Simulation summary

1. ordered NaLiSe₀.₅Te₀.₅ in P4mm: vdW-DF3-opt1 calculated smallest direct gap 2.040 eV
2. HfTaTe₄ in C2/m: r2SCAN+rVV10 reflectance (450 nm) 29 %, reflectance (550 nm) 30 %, reflectance (633 nm) 37 %, reflectance (650 nm) 38 %
3. Sc₂Ni₂Ag in P4/mbm: r2SCAN (remark: metallic, and in good metals electrons carry most of the heat) bulk over shear modulus 2.78, longitudinal sound speed 5.00 km/s, transverse sound speed 2.46 km/s, mean sound speed 2.77 km/s, Debye temperature 326 K, minimum lattice thermal conductivity 0.86 W/(m K)
4. SiSeS in P2₁/c: r2SCAN+rVV10 quadrupole coupling size (S) 21.6 MHz, highest NQR line (S) 11.5 MHz
5. MnCu₃ in Pm-3m: PBEsol resistivity at 300 K 15.0 μΩ cm
6. SrCaMnRuO₆ in P2₁: HSE06 sizes of the largest moments within atomic spheres (Mn) 3.23 μB, sizes of the largest moments within atomic spheres (Ru) 1.54 μB, sizes of the largest moments within atomic spheres (O) 0.12 μB
7. TlPbErCl6 in P-31c: r2SCAN+rVV10 shifted to the HSE06 gap refractive index at 589 nm (across c) 1.93, refractive index at 589 nm (along c) 1.88
8. EuTiO₃Cl, (100) film, around 9 angstroms thick, outermost oxygen swapped out for selenium: HSE06 largest spin moment on one atom 6.091 μB
9. PtZn₂Ga₈ in C2/m: r2SCAN interband ε2 (3 eV) 17, interband ε2 (5 eV) 4.8
10. MgGa₂ in Fd-3m: MS-B86bl volume 19.3 Å³ per atom [expt.: MgGa2 (P63/mmc): volume = 19.01 Å³/atom (diffraction)]
11. CuPt-ordered Ga₀.₅Al₀.₅As, substitutional O on the As site (OAs), 3a position with (x, y, z) = (0, 0, 0.12): HSE06 (remark: further charges may be stable) transition level above valence band (+1/-1) 1.18 eV, transition level below conduction band (+1/-1) 0.53 eV
12. Cs₆Ni₅F₁₆ in Cmce: r2SCAN+U electrons per atom (filled shells, Cs 5p) 6.0, band centre from the valence band top (filled shells, Cs 5p) -5.63 eV, electrons per atom (filled shells, Ni 3d) 8.2, band centre from the valence band top (filled shells, Ni 3d) -1.75 eV, electrons per atom (filled shells, F 2p) 5.8, band centre from the valence band top (filled shells, F 2p) -2.50 eV
13. ZrTi₂Nb₆ in C2/m: r2SCAN net magnetic moment 0.00 μB per atom
14. Nd₆Si₄S₁₇ in P-1: r2SCAN elastic constant (C24) 2.7 GPa, elastic constant (C25) -9.0 GPa, elastic constant (C26) -4.1 GPa, elastic constant (C34) 3.8 GPa, elastic constant (C35) -1.6 GPa, elastic constant (C36) -4.7 GPa
15. B₂CSe in I-42d: r2SCAN lowest optical phonon at the zone centre (negative if imaginary) 248.5 cm⁻¹, mean lattice thermal conductivity at 300 K 66.14 W/(m K), lattice thermal conductivity across the c axis at 300 K 62.36 W/(m K), lattice thermal conductivity along the c axis at 300 K 73.69 W/(m K), mean lattice thermal conductivity at 300 K with a single isotope of each element 76.24 W/(m K)
16. Ti₅B₂As in I4/mcm: r2SCAN resistivity times mean free path along worst axis 20.4 ×10⁻¹⁶ Ω m², spin polarisation of current 30 %
17. Sr₃WO₆ in C2/m, electrons: r2SCAN + spin-orbit coupling highest power factor over relaxation time (with a coefficient of at least 100 microvolt per K, 300 K) 12 ×10¹⁰ W/(m K² s)
18. chalcopyrite AgGaSe₂: r2SCAN+rVV10 formation energy -0.52 eV per atom [expt.: formation enthalpy = -239.4 kJ/mol (298 K, EMF)]
19. CdZn4Se5 in I-4m2, N on Se's site, site 4f at 0 0.5 0.65, in the growth that favours it most: r2SCAN with HSE06 band edges formation energy with Fermi level in mid gap 2.08 eV
20. TiAl2Br8 in C2/c, Hg substituting for Al, 1 in 8: HISS (remark: doubtful) calculated widest gap near the Fermi level 1.726 eV
21. Cd2WVN4 in P-6m2: PET-OMat-S (machine-learned potential) formation energy -0.11 eV per atom
22. NbIrCo in P6₃/mmc, under uniaxial strain of +3.6% in the [11-20] direction, other dimensions fixed: r2SCAN mean distance to the nearest neighbour 2.529 Å, shortest distance from Co to its first shell of neighbours 2.458 Å, longest distance from Co to its first shell of neighbours 2.853 Å
23. RbUGeO₅ in C2/c: r2SCAN+U shifted to the HSE06 gap onset of direct absorption at 1 per μm 5.08 eV, calculated onset above band gap 1.22 eV, onset of direct absorption at 10 per μm 5.38 eV, direct absorption at 589 nm 0.00 per μm, efficiency of an ideal solar cell 0.5 μm thick by direct absorption 0.0 %
24. LiAc₂USe₆ in R3: r2SCAN+rVV10 energy above hull 94 meV/atom, cohesive energy 4.98 eV/atom, density 6.94 g/cm³, formation energy with spin-orbit coupling -1.842 eV/atom